DFT results

Within PET-OMat-S (machine-learned potential), kesterite SnZnCuAgSe4 is found to have a mean atomic volume of 25.5 Å3/atom.
Within r2SCAN meta-GGA, cubic Mg4Ag3F12 (Im-3) (remark: the magnetic order is undecided) is found to have a net magnetic moment μ of 0.05 Bohr magnetons per atom.
Within r2SCAN meta-GGA, tetragonal Mo2TiSi(211) surface (P42/mmc) is found to have a surface formation energy of 2.62 J m⁻².
orthorhombic ZnCu2SiTe2S2 (Fmm2) was studied in r2SCAN meta-GGA, where its energy above the convex hull equals 81 meV atom⁻¹, its cohesive energy of the solid equals 3.43 eV per atom, its crystallographic density Dx equals 5.09 g/cm^3 and its formation enthalpy with spin-orbit coupling equals -0.378 eV per atom.
trigonal CuC (P-3m1) was studied in r²SCAN+rVV10, where its theoretical bandgap energy equals 0.00 eV.
In the lab, MgS (Fm-3m) at ambient pressure shows a volume of 17.61 Å³/atom (diffraction). Within HSE06 hybrid DFT, hexagonal MgS (P63mc) (pressurized to 10 GPa) is found to have a mean atomic volume of 19.9 Å3/atom.
PdTe3 (P-3m1) was studied in r²SCAN+rVV10, where its mean atomic volume equals 26.1 Å3/atom.
orthorhombic PbTlPdBa (Cmc21) was studied in r2SCAN meta-GGA, where its mean net atomic charge of Ba from Bader analysis equals 1.26 e, its mean net atomic charge of Pd from Bader analysis equals -0.70 e, its mean net atomic charge of Tl from Bader analysis equals -0.27 e and its mean net atomic charge of Pb from Bader analysis equals -0.28 e.
KLa(NH2)4 (C2/c) was studied in r2SCAN meta-GGA, where its electron effective mass along the b axis equals 0.49 m₀, its electron effective mass along a direction 7° from [100] equals 0.53 m₀ and its electron effective mass at 7° from the normal to the ab plane equals 0.55 m₀.
Within r2SCAN meta-GGA, tetragonal Rh4BaP2 (P42/mnm) is found to have an average QTAIM atomic volume of Ba of 20.8 Å3, an average QTAIM atomic volume of Rh of 15.9 Å3 and an average QTAIM atomic volume of P of 14.9 Å3.
Within HSE06 hybrid DFT, rhombohedral SnGe3Te4 (R3m) is found to have a theoretical bandgap energy of 0.22 eV.
Within MACE-MPA-0 (machine-learned potential), gamma′-Ni3Ti is found to have a lowest ω_opt(Γ) (< 0 if imaginary) of 189.8 cm-1.
Co7Mo6 mu phase was studied in r2SCAN meta-GGA, where its color coordinate L* equals 82, its CIE a* equals 3, its CIELAB yellow-blue coordinate b* equals 1 and its C* value in CIELAB color space equals 3.
tetragonal BiIn4S3 (I4/mmm) was studied in HSE06 hybrid DFT, where its density of electronic states g(E) within roughly 0.2 eV on either side of the Fermi level equals 0.310 states/eV per atom.
Within r²SCAN+U, Li2CdMoF8 (C2/m) is found to have an energy above the convex hull of 57 meV atom⁻¹ and a crystallographic density Dx of 4.19 g/cm^3.
Within r2SCAN meta-GGA, CsGdS2 (P63/mmc) is found to have a theoretical bandgap energy of 2.32 eV.
Within r2SCAN meta-GGA, W at infinite dilution in theta-Al2Cu (I4/mcm) (remark: it replaces Al) is found to have a dissolution enthalpy under solute-saturated conditions of 2.32 eV and a volume difference relative to the pure host of -2.3 Å³ per solute atom.
Within r2SCAN meta-GGA, tetragonal AgNiTi (I4mm) (remark: metallic, and in good metals electrons carry most of the heat) is found to have a B/G ratio of 2.53, a speed of longitudinal sound waves of 5.30 km/s, a transverse sound velocity of 2.70 km/s, an average elastic wave velocity vm of 3.02 km/s, a Debye temperature θD of 369 K and a minimum lattice thermal conductivity κ_min of 1.0 W/mK.
Substitutional cerium on the indium site in orthorhombic InAsSe3 (Cmc21) (in the growth limit that most favours this defect) was studied in r²SCAN+rVV10 with HSE06 band edges (remark: further charges may be stable), where its formation energy with the Fermi level at midgap equals 1.06 eV.
Within GFN1-xTB (tight binding), Ti7NbC4 (R3m) is found to have a c44 of 88.88 GPa, a ν (Hill average) of 0.306, a longitudinal wave velocity of the polycrystalline aggregate of 7.600 km/s, a polycrystalline transverse sound velocity of 4.021 km/s and a Debye temperature ΘD from the average sound velocity of 585.0 K.
monoclinic KAsF6(010) surface (C2/m) (film thickness 11.5 Å) was studied in HISS, where its theoretical bandgap energy equals 9.68 eV.
orthorhombic Zn5AgY6 (Cmmm) was studied in r2SCAN meta-GGA, where its wavelength of the dip in reflectivity equals 390 nm and its reflectivity at the dip wavelength equals 44 %.
Within HSE06+SOC, tetragonal GaLa5Te8 (I-4) is found to have an intrinsic Saa(900 K) of 54 μV K⁻¹ and a thermoelectric power of the undoped crystal parallel to the c axis at 900 K of -812 μV K⁻¹.
tetragonal MnCsSe2 (I-4m2) was studied in vdW-DF-cx, where its density of electronic states g(E) within roughly 0.2 eV on either side of the Fermi level equals 0.559 states/eV per atom, its average Fermi velocity equals 2.643 10⁵ m/s, its spin polarization around the Fermi energy equals 100 % and its largest on-site spin moment equals 3.778 Bohr magnetons.
Within r2SCAN meta-GGA, LiRhS2 (P-3m1) (at 600 K) is found to have a median heat-carrier MFP of 12 nm, a v_median of heat-carrying phonons of 3.7 km/s and a median lifetime of heat-carrying phonons of 2.7 ps.
monoclinic Ga2Ag2Te3S(11-1) surface (C2) (top layer Ag, then Te, from the bulk band edges) was studied in HSE06 hybrid DFT, where its surface EA equals 4.12 eV.
tetragonal Sc2SiS (I41/amd) (temperature: 300) was studied in HSE06 hybrid DFT, where its τ_4ph⁻¹/τ_tot⁻¹ for heat-carrying phonons at T = 300 K (HSE06, Boltzmann equation) equals 12.0 % and its HSE06 BTE mean free path Λ50 at 50% thermal conductivity accumulation at 300 K equals 40.5 nm.
orthorhombic Bi2Pu (Cmcm) was studied in r²SCAN+rVV10, where its theoretical bandgap energy equals 0.00 eV.
Within r²SCAN+SOC, monoclinic Ni6CoNb (C2/m) is found to have a m_orb(Nb) for M ∥ b of -0.004 Bohr magnetons and a m_orb(Co) for M ∥ b of 0.085 Bohr magnetons.
triclinic Re5NbTe8 (P1) (temperature: 300) was studied in r²SCAN+rVV10, where its lattice thermal conductivity along the most conductive direction at 300 K (BTE, r2SCAN) equals 6.41 W/mK, its average LTC at 300 K excluding isotope scattering, from r2SCAN Boltzmann transport calculations equals 6.13 W/mK, its 4ph scattering rate Γ_4ph normalised by the total rate for heat-carrying modes at 300 K (BTE with r2SCAN force constants) equals 1.5 %, its phonon mean free path at which the normalized cumulative κL reaches 0.5 (BTE with r2SCAN, T = 300 K) equals 130.5 nm, its lattice thermal conductivity along the a axis at 300 K from the Boltzmann transport equation with r2SCAN equals 5.81 W/mK and its r2SCAN lattice thermal conductivity κL in the b direction at 300 K from the phonon Boltzmann equation equals 6.27 W/mK.
Within SevenNet-l3i5 (machine-learned potential), orthorhombic AlWSe2S2 (Cmmm) (remark: doubtful: the cell and its end members may not have kept one structure) is found to have an alloy formation enthalpy from the Cmmm parent compounds WAlS4 and WAlSe4 of -10.68 meV atom⁻¹.
hexagonal AlSc3N2(10-10) surface (P63/mmc) (top layer 0.5 Al (out of ScAl), then Sc (out of ScN), N (out of ScN), ScAl0.5 (out of ScAl) and ScN) was studied in r2SCAN meta-GGA, where its Al surface-atom displacement along the outward normal, referenced to the slab center equals -0.43 Å.